According to r2SCAN, hexagonal Tb$_{3}$Ru$_{4}$Al$_{12}$ [P6$_{3}$/mmc] has a states at the Fermi level per eV per atom of its element (Tb 5d) of 0.59, a states at the Fermi level per eV per atom of its element (Ru 4d) of 0.54 and a states at the Fermi level per eV per atom of its element (Al 3p) of 0.23.
According to HSE06, Ta2RuCoSi2 [R-3m] (remark: doubtful: it includes the strain energy of another functional's geometry) has a formation energy of -0.12 eV per atom.
According to r2SCAN+rVV10, trigonal CaI$_{2}$ [P$\bar{3}$m1] has a field gradient Vzz (Ca) of 0.171 ×10²¹ V/m², a field gradient's asymmetry (Ca) of 0.00, a quadrupole coupling size (Ca) of 0.169 MHz, a highest NQR line (Ca) of 0.036 MHz, a field gradient Vzz (I) of -1.86 ×10²¹ V/m² and a field gradient's asymmetry (I) of 0.00.
At the r2SCAN with HSE06 band edges level, a native O interstitial (O$_{\mathrm{i}}$) in cubic SrLa$_{2}$O$_{4}$ [Fd$\bar{3}$m] (optimal growth conditions for forming the defect) shows a formation energy with Fermi level in mid gap of 0.87 eV.
At the r2SCAN level, orthorhombic Na$_{5}$GaO$_{4}$ [Pbca] shows a volume of 13.5 Å³ per atom. In the lab, Na5GaO4 (Pbca) shows a volume of 13.79 Å³/atom (diffraction).
At the r2SCAN level, the (001) surface of tetragonal Ta$_{4}$NiP [P4/mcc] (outermost layer 4 Ta, subsurface NiP) shows a work function of 4.42 eV.
According to DSH, orthorhombic InAl$_{2}$PAs$_{2}$ [Imm2] has a theoretical smallest direct gap of 2.420 eV.
At the r2SCAN+rVV10 level, stibioclaudetite (SbAsO$_{3}$) (at a temperature of 300 K) shows a median free path (heat carriers) of 15 nm, a median speed (heat carriers) of 1.7 km/s and a median lifetime (heat carriers) of 8.9 ps.